DFT results

yttrium palladium copper arsenide Y₂Pd₄CuAs₃ in P4̄m2 | r2SCAN | mean Bader charge (Y) 1.82 e | mean Bader charge (Pd) -0.56 e | mean Bader charge (Cu) 0.05 e | mean Bader charge (As) -0.49 e
zirconium titanium vanadium germanide Zr₃TiV₂Ge₄ in Amm2 | PET-MAD-S 1.6 (machine-learned potential) | lowest optical phonon at the zone centre (negative if imaginary) 83.34 cm⁻¹
GaCd₃In₂Zn₂Sr₂ in C2 | PET-OMat-S (machine-learned potential) (remark: doubtful: it relaxed to a cell whose proportions differ from the given one's by over 8%) | transverse speed of sound in a polycrystal 1.652 km/s | elastic Debye temperature 187.4 K
lutetium indium carbide Lu₃InC in Pm3̄m, (110) biaxial strain, ε = -0.8% | PET-OMat-S (machine-learned potential) | energy relative to the unstrained cell 1.877 meV/atom | mean in-plane stress, positive in tension -1.726 GPa
NiNb2O6 in P321 | r2SCAN+U | energy above hull 17 meV/atom | density 5.71 g/cm³
indium selenide InSe₂ in C2/m | GW (G0W0 from r2SCAN) | calculated least direct gap 1.37 eV | quasiparticle weight at valence top 0.75 | quasiparticle weight at conduction bottom 0.78 | calculated band gap with spin-orbit coupling 1.02 eV | calculated least direct gap with spin-orbit coupling 1.37 eV
AgCl (silver chloride) in Pm3̄m | r2SCAN+rVV10 | density-of-states mass of the electrons 0.23 mₑ | density-of-states mass of the holes 5.06 mₑ | electron mass in the lightest direction 0.23 mₑ | electron mass in the heaviest direction 0.23 mₑ | distance from the electrons' edge to the other spin's 0.00 eV | holes' least distance to the next band, among the states near their edge 0.00 eV; vs observed: AgCl (phase not stated): electron mass 0.411 m_e (polaron mass, at 5 K or lower, cyclotron resonance)
β-(Al₀.₃₇₅Ga₀.₆₂₅)₂O₃/β-Al₁.₂₅In₀.₅Ga₀.₂₅O₃ heterojunction (substrate: β-Al₁.₂₅In₀.₅Ga₀.₂₅O₃(001)) | a dielectric-dependent hybrid + spin-orbit coupling (remark: this method failed a lab check: barrier for holes) | hole barrier from the first layer into the second 0.088 eV
MgV2O5 in Cmcm, O 1s core level | HSE06 | binding energy from the valence band top 528.16 eV
amorphous hafnium niobium tantalum oxide (Nb/(Hf+Nb+Ta) = 0.37, Ta/(Hf+Nb+Ta) = 0.13) | r2SCAN+rVV10 (remark: a learned potential made the glass) | mean Born charge (Hf) 5.24 e | mean Born charge (Nb) 5.72 e | mean Born charge (O) -2.42 e | mean Born charge (Ta) 5.68 e
AgCu2PS4 in Pmn21 | r2SCAN | rms displacement at 298 K (P, a) 0.086 Å | rms displacement at 298 K (P, b) 0.085 Å | rms displacement at 298 K (P, c) 0.082 Å | rms displacement at 298 K (S, a) 0.099 Å | rms displacement at 298 K (S, b) 0.106 Å | rms displacement at 298 K (S, c) 0.096 Å
Ag (silver) in Fm3̄m, (311) slab, film 15.9 angstroms in thickness | r2SCAN | surface energy 1.1 J/m2; vs observed: Ag (Fm-3m): mean surface energy 1.14 J/m² (crystal-vapour)
ZnGa₁₂Al₆ intermetallic in R3̄ | r2SCAN | absorption of a small sphere in water (400 to 700 nm) 3.1 μm²/μm³ | absorption of a small sphere in water (700 to 1350 nm) 0.80 μm²/μm³
Fe₃Co₅ intermetallic in Cmmm | r2SCAN | unscreened plasma energy of free electrons 7.39 eV | least unscreened plasma energy over polarisations 7.23 eV | lowest plasmon 8.81 eV | plasmonic quality −ε1/ε2 at 633 nm 0.03 | sunlight absorbed by an opaque piece 35 % | daylight through a 10 nm film 25 %
rhombohedral Al4C3 in R-3m, +3% uniaxial strain along [11-20] | evGW0@r2SCAN | calculated band gap 1.7 eV; vs observed: unstrained Al4C3 (R-3m): band gap 3.0 eV (approximate value)
ScMgRh₄Al₂ intermetallic in P4/mmm | r2SCAN | interband ε2 (0.5 eV) 32 | interband ε2 (0.75 eV) 32 | interband ε2 (1 eV) 33 | interband ε2 (1.25 eV) 27 | interband ε2 (1.5 eV) 22 | interband ε2 (2 eV) 20
aluminum vanadium oxide Al₃VO₆ in R32 | r2SCAN+U | largest atomic moment 1.53 μB | magnetisation 0.00 T | lead of parallel spins over the best other order -2 meV per magnetic atom
FeB-type hafnium monosilicide, (210) slab, Si-terminated, with Hf beneath | r2SCAN | work function 4.2 eV
EuPt2 in Fd-3m | r2SCAN | electrons per atom (filled shells, Eu 5d) 1.7 | band centre from the Fermi level (filled shells, Eu 5d) -3.44 eV | electrons per atom (filled shells, Eu 4f) 6.8 | band centre from the Fermi level (filled shells, Eu 4f) -0.33 eV | electrons per atom (filled shells, Pt 5d) 8.9 | band centre from the Fermi level (filled shells, Pt 5d) -3.39 eV
AlGaCu₂S₂Se₂ in C2 | r2SCAN | lattice constant a 7.704 Å | lattice constant b 10.79 Å | lattice constant c 5.437 Å | density 4.622 g/cm³ | mean distance to the nearest neighbour 2.316 Å | β of the conventional cell 134.9 °
amorphous Hf₂Si₂N₂O₅, fluorine interstitial, site average at EF = Ev, μ from the F₂ molecule | r2SCAN (remark: the same calculation in HSE06 failed its lab check in oxides; a learned potential made the glass) | formation energy (charge 0) -2.36 eV | formation energy (charge -1) -2.06 eV
Sr2PtGe2 in C2/m | r2SCAN | interband ε2 (3 eV) 9.6 | interband ε2 (5 eV) 6.5
Mg₂Ir₃In intermetallic in Cmmm | r2SCAN | states at Fermi level with spin-orbit coupling 0.45 per eV per atom
CoNi in Pmmn | r2SCAN | net magnetic moment 1.3 μB/atom; vs observed: CoNi (alloy, Fm-3m): saturation moment per atom 1.235 μB (magnetic induction)
P-6m2 WC(11-20) on P2/c Lu2WO6(100) | r2SCAN+rVV10 with HSE06 band edges (remark: this method failed a lab check: a barrier's change between two metals on one substrate) | electron barrier 0.87 eV | hole barrier 3.87 eV
CrO₂(110) (P4₂/mnm) grown on VH₂(110) (Fm3̄m), coincidence cell 2 | r2SCAN+rVV10 | shortest distance across 1.79 Å | contact potential 2.18 eV
silver phosphide AgP₁₅ in P1̄, (11̄1) slab, terminated by 3 P, with 3 P and 3 P beneath, from the bulk band edges | HSE06 | surface ionization energy 5.5 eV
Zn₂EuSi₂O₇ in Cmcm | r2SCAN | electrons per atom (filled shells, Si 3p) 0.9 | band centre from the Fermi level (filled shells, Si 3p) -8.41 eV | electrons per atom (filled shells, O 2p) 5.2 | band centre from the Fermi level (filled shells, O 2p) -6.92 eV
copper magnesium iron oxide Cu₃MgFe₂O₈ in R3̄m | r2SCAN+U | net magnetic moment 0.4 μB/atom
inverse spinel nickel ferrite in Imma | rev-vdW-DF2 (remark: in the model cell's axes, which needn't be the real crystal's) | elastic constant C11 263 GPa | elastic constant C12 124 GPa | elastic constant C13 137 GPa | elastic constant C33 249 GPa | elastic constant C44 64.3 GPa | elastic constant C66 51.7 GPa
Na₂RbBS₃ in Pmmn | r2SCAN+rVV10 shifted to the HSE06 gap | refractive index at 589 nm (along a) 1.99 | refractive index at 589 nm (along b) 1.78 | refractive index at 589 nm (along c) 2.01
α-potassium nitrate in Pnma | r2SCAN | bulk modulus 20 GPa